Simulation summary

formula; space group; case; method; result; expt.
cubic perovskite NaOsO3; -; -; r2SCAN; "largest atomic moment 0.98 μB; magnetisation 0.00 T; lead of parallel spins over the best other order -172 meV per magnetic atom"; NaOsO3 (perovskite, Pnma): ordered moment = 1 μB (for Os)
Ti2Mo2C3; R3m; neutral Mo-on-Ti antisite (site 2 of 2), 28-atom cell; LAK; density of states within about 0.4 eV of the Fermi level 0.417 states/eV per atom; -
Lu2Pd6BH; Fm-3m, No. 225; -; r2SCAN; "density 11.42 g/cm³; energy above competing phases 80 meV/atom; cohesive energy 4.90 eV/atom; states at Fermi level 0.42 per eV per atom"; -
Ba2PdCl2; P-3m1, No. 164; -; PBE; net magnetic moment 0.0 μB/atom; -
Ba3TlN; Pnma; -; r2SCAN, from the Fermi surface; mean plasma frequency 1.03 eV; -
CsAgC4Cl2; P21/m, No. 11; -; r2SCAN+rVV10; bulk modulus 60 GPa; -
chalcopyrite lithium gallium telluride; I-42d, No. 122; -; PBE; formation energy -0.6 eV/atom; -
cubic boron arsenide; -; under 3 GPa pressure; PBE; "Poisson's ratio (Hill average) 0.155; longitudinal speed of sound in a polycrystal 7.795 km/s; transverse speed of sound in a polycrystal 4.979 km/s; elastic Debye temperature 681.4 K"; "BAs (cubic, F-43m) at ambient pressure: Poisson's ratio = 0.22; BAs (zincblende, F-43m) at ambient pressure: Debye temperature = 800 K"
PtTe; P42/mmc, No. 131; -; PBEsol; "lattice constant a 3.933 Å; mean distance to the nearest neighbour 2.592 Å; mean distance from Te to its 4 nearest neighbours 2.592 Å"; -
NiMn7O12; C2/c, No. 15; transition: Curie; r2SCAN+U fit to orders; "mean-field Curie temperature by the fit to orders 273 K; Curie-Weiss temperature by the fit to orders 192 K; magnon bandwidth by the fit to orders 99 meV; spin-wave stiffness by the fit to orders 30 meV Å²"; -
EuCdSi; P63/mmc, No. 194; -; r2SCAN; bulk modulus 48 GPa; -
CaAl2Si2; P-3m1, No. 164; -; r2SCAN; theoretical band gap 0.0 eV; band gap = 0 eV (CaAl2Si2 type, a metal, no gap)
Li5Pt3Sb3; I-4m2, No. 119; -; PBEsol; net magnetic moment 0.0 μB/atom; -
BaHgO2; R-3m, No. 166; -; r2SCAN, averaged at 300 K; mean hole mass 1.72 mₑ; -
YCuTe2; P2/m, No. 10; -; a calculation of effective masses (r2SCAN on HSE06+D3's structure, without spin-orbit coupling); "hole mass in the lightest direction 0.24 mₑ; hole mass in the heaviest direction 0.63 mₑ; holes' distance to the next band at their edge 0.03 eV; electrons' least distance to the next band, among the states near their edge 0.61 eV; holes' least distance to the next band, among the states near their edge 0.00 eV; mean mass of the heavier carrier in r2SCAN 0.39 mₑ"; -
Lu2PtSn; Fm-3m, No. 225; -; PBE; net magnetic moment 0.0 μB/atom; -